Cu5MoCl12 (C2/m) by r2SCAN+U+rVV10 → computed band gap 0.00 eV
Na5Al3F14 (P4/mnc) by r2SCAN-L → lattice constant a 6.954 Å, lattice constant c 10.360 Å; vs measured: a = 7, c = 10.39 Å (chiolite, powder, 298 K, X-ray diffraction)
C6H5K2NaO7 (P-1) by r2SCAN+rVV10 → elastic constant (C45) -0.2 GPa, elastic constant (C46) 0.8 GPa, elastic constant (C56) -0.4 GPa
Nb2Pd (P4/nmm, No. 129), Hf-for-Nb substitution (next to 13 Nb and 1 Pd), substitution level 1/16 by HSE06 → substitution energy 0.55 eV
LuBiAl2O6 (P4/mmm, No. 123) by PBEsol (remark: without LO-TO splitting) → top optical phonon 794 cm-1
PdPbI6 (R-3m) by PET-MAD-S 1.6 (machine-learned potential) → volume 40.8 Å³/atom
C24H18N6 (P-1, No. 2) by HSE06+D3 → volume 10.0 Å³/atom; vs measured: volume = 10.20 Å³/atom (298 K, diffraction)
PbS (lead(II) sulfide) (P63mc, No. 186), with the lattice vectors of PbSe by rev-vdW-DF2 → computed smallest direct gap 0.236 eV; vs measured: unstrained PbS (rocksalt, Fm-3m): smallest direct gap = 0.41 eV (300 K)
Mn3Co (P4/mmm, No. 123) by r2SCAN → unscreened plasma energy of free electrons 3.65 eV, least unscreened plasma energy over polarisations 3.52 eV, lowest plasmon 14.63 eV, sunlight absorbed by an opaque piece 46 %, daylight through a 10 nm film 16 %, width of hyperbolic range 0.00 eV
Ag (001)/sinoite-type Si2N2O (110) by r2SCAN+rVV10 with HSE06 band edges → electron barrier 4.24 eV
CeYS2F2 (P4mm) by r2SCAN → interband ε2 (3 eV) 1.1, interband ε2 (5 eV) 4.9
Ti3W (Fm-3m, No. 225), dilute limit of Al doping by r2SCAN (remark: it replaces W) → heat of solution at saturation -0.37 eV, change of volume 4.3 Å³ per solute atom
MgV4O8 (Pm, No. 6) by r2SCAN+U → elastic constant (C46) -4.6 GPa
YTi2 (R-3m, No. 166) by MACE-MPA-0 (machine-learned potential) → lowest optical phonon at the zone centre (negative if imaginary) 75.46 cm⁻¹
ernstburkeite (C2H30MgO18S2) by r2SCAN+rVV10 → electrons per atom (filled shells, H 1s) 0.4, band centre from the valence band top (filled shells, H 1s) -5.65 eV, electrons per atom (filled shells, C 2p) 3.5, band centre from the valence band top (filled shells, C 2p) -3.90 eV, electrons per atom (filled shells, O 2p) 5.0, band centre from the valence band top (filled shells, O 2p) -2.78 eV
Re3Si4 (I4/mmm, No. 139) by PET-MAD-S 1.6 (machine-learned potential) → volume 13.1 Å³/atom